AlBAs2 (No. 115) | GW (G0W0@PBE) | calculated E_gap 1.20 eV
AgLiSe (No. 70) | DFT-r2SCAN | mean atomic volume 19.7 Å3/atom
orthorhombic silver indium disulfide | an optimally tuned hybrid (PBE-based) | optimally tuned α_SR 26.5 % | position variance ⟨r²⟩ − ⟨r⟩² of the tuning Wannier function 2.14 Å²
AcLaCs2O4 (No. 164) | DFT-HSE06 | ε_s 21.3
Bi4Na5 (No. 71) | r2SCAN+rVV10 | lowest of the three principal plasma energies 2.48 eV | solar absorptance α_s (flat surface) 35 % | −ε′/ε″ (555 nm) 0.72 | reflectivity at 555 nm 63 % | visible light transmittance of a film 10 nm thick 46 % | variation of reflectance R with polarisation at 555 nm 73 points
Nb2CN (No. 123) | DFT-PBEsol | theoretical density 8.175 g/cc | average nearest-neighbor distance 2.206 angstrom | a-axis length 3.119 angstrom | lattice constant c 4.422 angstrom | mean bond length between the Nb site and its 6 nearest neighbours 2.207 angstrom
cubic perovskite potassium metatantalate, pressurized to 5 GPa | DFT-PBEsol | min. optical phonon freq. at Γ (imag. as negative) 115.4 cm⁻¹
alpha-lithium aluminium oxide (No. 166) | r2SCANh | calculated E_gap 8.50 eV
VLuS6 (No. 6), freestanding sheet, thickness 1 layer | vdW-DF-C09 | cleavage energy E_cl 0.52 J/m²
RbMgScN2 (P-4m2) | DFT-PBE | min. optical phonon freq. at Γ (imag. as negative) 42.00 cm⁻¹ | average high-frequency dielectric constant 4.765 | orientationally averaged refractive index in the long-wavelength limit 2.183 | signed birefringence (n_ε − n_ω) -0.351
potassium hexaboride (No. 221) | anisotropic Eliashberg theory in PBEsol | superconducting transition temperature from anisotropic Eliashberg theory 11.8 K
gamma-trisilicon tetranitride | DFT-r2SCAN | theoretical density 4.03 g/cc | E_hull (compound itself excluded from the hull) 161 meV atom⁻¹ | crystal binding energy relative to isolated atoms 5.86 eV atom⁻¹ [experiment: density 4 g/cm³ (cubic spinel, X-ray density, X-ray diffraction); Si3N4 (α, P31c): cohesive energy 3993.2 kJ/mol, or 5.9124 eV per atom]
indium(II) sulfide (No. 12), freestanding sheet, thickness of 3 layers | PBE+D3(BJ) | cleavage energy E_cl 0.58 J/m²
MoTiP4 (No. 8) | PET-OMAD | (∂P/∂T)_V at 300 K (MLIP) 3.41 MPa/K
Sr5Si3 (No. 140) | DFT-r2SCAN | theoretical density 3.36 g/cc | E_hull (compound itself excluded from the hull) 2 meV atom⁻¹ | crystal binding energy relative to isolated atoms 3.35 eV atom⁻¹ | Fermi-level density of states 0.30 per eV per atom
LaRhGeSi (Cmcm) | PBEsol with the coupling to phonons | Sommerfeld coefficient 7.00 mJ/(mol K²)
BiBaO2Cl (No. 63) | at 0 K, the Pockels tensor | largest clamped electro-optic coefficient 0.00 pm/V | maximum clamped n³r/ε (ε along the applied field) 0.00 pm/V | maximum clamped electro-optic figure of merit n³r 0.0 pm/V
Ti3HfH8 (No. 139) | DFT-PBEsol | density of states within about 0.4 eV of the Fermi energy 0.364 states/eV per atom | highest zone-center phonon frequency of the computed cell 1406 cm⁻¹ | ΔE_mix vs. I4/mmm TiH2 and I4/mmm HfH2 4.827 meV atom⁻¹
cubic BaF2 (Fm-3m), at 5 GPa | DFT-PBEsol (remark: without LO-TO splitting) | highest optical phonon frequency at Γ 274 cm⁻¹ [experiment: BaF2 (fluorite, Fm-3m) at ambient pressure: highest zone-centre phonon 240.9 cm⁻¹ (single crystal, 300 K, Raman spectroscopy)]
CdMgLi2 (No. 225) | DFT-r2SCAN | theoretical density 3.39 g/cc | E_hull (compound itself excluded from the hull) 13 meV atom⁻¹ | crystal binding energy relative to isolated atoms 1.65 eV atom⁻¹ | Fermi-level density of states 0.33 per eV per atom
CoCr5B4 (No. 83) | DFT-PBE | shear elastic modulus 192 GPa | tensile modulus 473 GPa
cesium nonachlorodibismuthate (No. 164) | r2SCAN, of the electrons alone, at long wavelengths | birefringence δ 0.002 | refractive index (RI) 1.820
Ru2LuSi2 (No. 139) | DFT-PBEsol (remark: without LO-TO splitting) | highest optical phonon frequency at Γ 432 cm⁻¹
rock salt lead monotelluride, pressurized to 1.5 GPa | DFT-PBEsol (remark: doubtful) | ε_s 137.7 [experiment: PbTe (Fm-3m) at ambient pressure: static permittivity 412 (300 K, bulk)]